According to PET-OMAD-S (machine-learned potential), Ni2ScSi2 (Fmmm) has a bulk modulus of 147 GPa.
At the DFT (PBE) level, TiCrN2 (R-3m) shows a bulk modulus of 269 GPa.
At the DFT (r2SCAN) level, Os2NdP2 (I4/mmm) shows a bulk modulus of 123 GPa.
According to DFT (PBEsol), NbTiC2 (P-3m1) has a bulk modulus of 265 GPa.
According to DFT (PBEsol), rock-salt chromium nitride (Fm-3m) (remark: not the ground state) has a bulk modulus of 223 GPa. In experiments on it, the bulk modulus is 257 GPa (powder, 300 K, synchrotron X-ray diffraction in a large-volume press).
According to DFT (PBE), WScC2 (I4_1/amd) has a bulk modulus of 266 GPa.
At the r²SCAN+U level, LiVP2O7 (P21) shows a bulk modulus of 70 GPa.
According to DFT (r2SCAN), Ta2MgLi2O7 (P-1) has a bulk modulus of 104 GPa.
According to DFT (PBEsol), NaNO2 (Imm2) (+1.5% shear strain between [010] and [100]) has a bulk modulus of 27 GPa. Experiment gives unstrained NaNO2 (Imm2) a bulk modulus of 21.9 GPa (single crystal, X-ray diffraction in a diamond anvil cell).
At the DFT (r2SCAN) level, ZrReNi2B2 (Cmmm) shows a bulk modulus of 250 GPa.
At the r²SCAN+U level, alpha-ferric oxide shows a bulk modulus of 215 GPa. Experiment gives Fe2O3 (R-3c) a bulk modulus of 225 GPa (corundum type (alpha), single crystal, single-crystal XRD compression).
At the DFT (PBEsol) level, magnesium oxide (MgO) (Fm-3m) (pressure: 3 GPa) shows a bulk modulus of 170 GPa. When MgO (NaCl-type cubic, Fm-3m) at ambient pressure is measured, the bulk modulus is 160 GPa (powder, 300 K, synchrotron XRD in diamond-anvil cell).
According to DFT (r2SCAN), scheelite yttrium phosphate has a bulk modulus of 171 GPa. Experiment gives YPO4 (zircon, I41/amd) a bulk modulus of 132 GPa (ultrasound).
At the DFT (PBEsol) level, copper (Cu) (Fm-3m) shows a bulk modulus of 165 GPa. Experiment gives it a bulk modulus of 138 GPa (293 K).
According to DFT (PBE), Rb4ICl3 (Pm-3m) has a bulk modulus of 12 GPa.
According to DFT (PBEsol), In3BP4 (P-43m) has a bulk modulus of 82 GPa.
According to DFT (r2SCAN), Hg3AgPt4 (I4/mmm) has a bulk modulus of 168 GPa.
At the DFT (r2SCAN) level, PdInGa (P4/nmm) shows a bulk modulus of 99 GPa.
At the PET-OMat-S (machine-learned potential) level, Cu2Mg (P6/mmm) (cell parameters taken from LaCu2) shows a bulk modulus of 19 GPa. In the lab, unstrained Cu2Mg (phase not stated) shows a bulk modulus of 89.5 GPa (single crystal, 80 K, adiabatic, from single-crystal elastic constants).
According to DFT (r2SCAN), MgGd2Ge2 (P4/mbm) has a bulk modulus of 75 GPa.
According to DFT (r2SCAN), In2Au7Pt (C2/m) (spin-paired calculation) has a bulk modulus of 136 GPa.
According to DFT (PBEsol), SnPd2Li (Fm-3m) has a bulk modulus of 127 GPa.
At the PET-OMAD-S (machine-learned potential) level, Hf2TiB6 (R-3m) shows a bulk modulus of 232 GPa.
At the DFT (PBE) level, cubic scandium nitride shows a bulk modulus of 200 GPa. As measured, it has a bulk modulus of 221 GPa (powder, synchrotron XRD in a diamond anvil cell to 53.9 GPa).
According to DFT (r2SCAN), TiMo3 (Pm-3n) has a bulk modulus of 225 GPa.
At the DFT (r2SCAN) level, rock-salt ScS (Fm-3m) shows a bulk modulus of 107 GPa.
According to DFT (PBEsol), zinc-blende gallium antimonide (pressure: 3 GPa) has a bulk modulus of 67 GPa. When GaSb (zincblende, F-43m) at ambient pressure is measured, the bulk modulus is 57 GPa.
According to DFT (PBEsol), VW2MoC4 (Pmm2) has a bulk modulus of 367 GPa.
At the DFT (PBEsol) level, 3R-silver indium oxide shows a bulk modulus of 125 GPa.
At the DFT (PBE) level, Ag3O (P-31m) shows a bulk modulus of 97 GPa.
According to DFT (PBEsol), B1 zinc oxide has a bulk modulus of 187 GPa. As measured, it has a bulk modulus of 202.5 GPa (powder, 300 K, high-pressure X-ray diffraction).
According to DFT (PBEsol), body-centered cubic potassium has a bulk modulus of 4 GPa. Experimentally, K (Im-3m) has a bulk modulus of 3.3 GPa (300 K).